Calculated properties

AlIn5P6 (P-4m2, #115) by optB86b-vdW (remark: doubtful: it includes the strain energy of another functional's geometry) => ΔE_f -0.26 eV atom⁻¹
InNbTe2O8 (Pca2_1, #29) by r²SCAN => vibrational free energy at 50 K 65 meV/atom, vibrational free energy at 100 K 63 meV/atom, vibrational free energy at 200 K 52 meV/atom, vibrational free energy at 298 K 34 meV/atom, vibrational free energy at 600 K -58 meV/atom, vibrational free energy at 1000 K -236 meV/atom
LuLaO3 (Pnma, #62), neutral missing La atom (V_La), μ_La at the La-rich limit by r²SCAN => formation energy E_f 12.38 eV
MgIrCu (Imma) by r²SCAN => D(E_F) with spin-orbit interaction 0.60 per eV per atom, cohesive energy per atom with spin-orbit coupling (SOC) 4.23 eV atom⁻¹
K2TeO3 (P-3, #147) by HSE => computed E_g^dir 4.98 eV, computed energy gap including spin-orbit interaction 4.75 eV, computed smallest same-k valence-to-conduction gap with SOC 4.97 eV
rock-salt KI by r2SCANh (remark: without LO-TO splitting) => highest optical phonon frequency at Γ 100 cm^-1; vs measured: KI (Fm-3m): highest zone-centre phonon 101 cm⁻¹ (film, far-infrared transmission)
PoSe2 (C2/m, #12) by r2SCAN+D3(BJ) (remark: doubtful) => hole effective mass (harmonic mean over directions) 0.184 mₑ
HfCuBi2S5 (Cmc2_1, #36) by r2SCAN+rVV10 => maximum ρλ over the transport axes 201 ×10⁻¹⁶ Ω m²
Bi8Ag7LiK8Cl40(11-2) slab (C2, #5) by r²SCAN => specific surface energy 0.12 J/m²
PdSb2F12 (P-1) by r2SCAN+SOC (remark: The undoped crystal's own electrons and holes change the coefficient by 10 μV/K or more up to 10¹⁹ per cm³ at 600 K and up to 10²⁰ at 900 K, and the second set's often at heavier doping and lower temperature too. Those values, of which some even have their sign reversed, hang on the gap, and on giving electrons and holes the same relaxation time. r2SCAN usually makes a gap too narrow. HSE06 gives these bands a gap of 2.87 eV; The holes are so heavy that they may hop rather than move in bands, which the calculation assumes) => thermopower S (undoped, T = 600 K) -527 uV/K, thermopower S (undoped, T = 900 K) -392 uV/K
Lu2CuS2O14Te2 (P-1, #2), at T = 300 K by r²SCAN => lattice contribution to the thermal conductivity along a within one grain of size 100 nm 2.2 W/(m·K), intragranular κ_lat along the b axis (grain size 100 nm) 1.2 W/(m·K), lattice thermal conductivity along the c axis within a single 100 nm grain 1.2 W/(m·K)
Ir2TiGa (I4/mmm) by r²SCAN => ΔE_f -0.87 eV atom⁻¹
La6AgTe5 (C2/m) by r2SCAN+rVV10 => V/N 33.3 Å^3/atom
Pu2BaLi2O7 (I4/mmm, #139) by HSE => computed E_g^dir 2.73 eV
LiTl2PSe4 (I-4) by r2SCAN+rVV10 => V/N 27.1 Å^3/atom
NiTeBr (R3m, #160), lattice fixed to that of RhTeBr by rVV10 (remark: doubtful) => net magnetic moment μ 0.18 μ_B/atom
Tl2MgSiS4 (I-42m, #121) by SCAN+rVV10 => ΔE_f -0.93 eV atom⁻¹
1L-MoSe2 in contact with Pb(100) by r2SCAN+rVV10 with HSE06 band edges (remark: this method failed a lab check: a barrier's change between two contacts, against spectra) => electron injection barrier 0.512 eV, hole injection barrier 1.29 eV
SnPb2SiO8 (Immm) by r²SCAN => conduction-band effective mass 0.15 mₑ
Ca2SrBaO2Te2 (P3m1, #156), ε_biax = +3.6% in the (0001) plane, all other strains zero by r²SCAN (remark: without LO-TO splitting) => highest optical phonon frequency at Γ 539 cm^-1
TaSr3N3 (Cmcm, #63) by MACE-MPA-0 (machine-learned potential) => min. optical phonon freq. at Γ (imag. as negative) 45.41 cm^-1
In3RhCa2 (R-3m, #166) by r2SCAN+D3(BJ) => mean density of states in a window of roughly ±0.4 eV centred on E_F 0.477 states/eV per atom
NiLi2Si(0001) slab (P6_3/mmc, #194), non-spin-polarized by r²SCAN => specific surface energy 0.26 J/m²
Pd2HfSi (P6_3/mmc, #194), lattice fixed to that of HfPd2Al by r²SCAN => mean nearest-neighbor separation 2.635 angstrom, Si-site bond length averaged over the 6 nearest neighbours 2.567 angstrom
ZrPdF6 (Fm-3m, #225) by r²SCAN => asymmetry parameter of the electric field gradient at F 0.00
In5Ag2 (I4/mmm, #139) by r²SCAN => R at λ = 450 nm 89 %, R at λ = 550 nm 89 %, R at λ = 633 nm 89 %, R at λ = 650 nm 89 %
two-layer pseudowollastonite (CaSiO3) (C2/c, #15) by r²SCAN => min. optical phonon freq. at Γ (imag. as negative) 77.08 cm^-1, ⟨ε_∞⟩ 2.717, zero-frequency electronic refractive index (directional average) 1.648; vs measured: refractive index 1.611 (pseudowollastonite, at 589 nm)
hcp Cd (P6_3/mmc, #194) by MACE-MPA-0 (machine-learned potential) (remark: without LO-TO splitting) => highest optical phonon frequency at Γ 85 cm^-1
RhY2 (Fm-3m, #225) by DFT-LDA => mean density of states in a window of roughly ±0.2 eV centred on E_F 0.979 states/eV per atom, mean carrier speed at the Fermi energy 4.229 10⁵ m/s
rhombohedral KLaO2(10-14) covered by cubic YbHg(100) by r2SCAN+rVV10 (remark: this method failed a lab check: work of separation) => work of separation 1.16 J/m²
In3Ni2Y2 (C2/m, #12) by r²SCAN => optical dielectric constant (real part, 633 nm) -1.4, imaginary relative permittivity (2nk) at 633 nm 19
Sr3AsN (P2_1/m, #11) by r2SCAN+rVV10 => ΔE_f -1.01 eV atom⁻¹